Measured properties

Task: give the experimental result for ScAu (Pm-3m, Z = 1, diffraction).
Answer: cell volume V 38.27 Å³, or 19.14 Å³ per atom

Q: What cell volume V has been measured for PdO (P42/mmc, 4 atoms per cell, X-ray and neutron diffraction)?
A: 48.93 Å³, or 12.23 Å³ per atom.

Q: What cell volume V has been measured for H16C6Br2N2O (Pca21, Z = 4, 150 K, diffraction)?
A: 1018 Å³, or 9.42 Å³ per atom.

Task: give the experimental result for RbCdCO3F (P-6c2, Z = 2).
Answer: cell volume V 213.2 Å³, or 15.23 Å³ per atom

Task: give the experimental result for PrOs4As12 (filled skutterudite, Im-3, Z = 2).
Answer: cell volume V 620.9 Å³, or 18.26 Å³ per atom

Q: What cell volume V has been measured for CuBiTeO (P4/nmm, 8 atoms per cell, powder XRD)?
A: 155.7 Å³, or 19.47 Å³ per atom.

Task: give the experimental result for ZrMo2 (C15, Fd-3m, 24 atoms per cell).
Answer: cell volume V 439 Å³, or 18.29 Å³ per atom

Q: What cell volume V has been measured for SrPb (Cmcm, 8 atoms per cell)?
A: 285.2 Å³, or 35.66 Å³ per atom.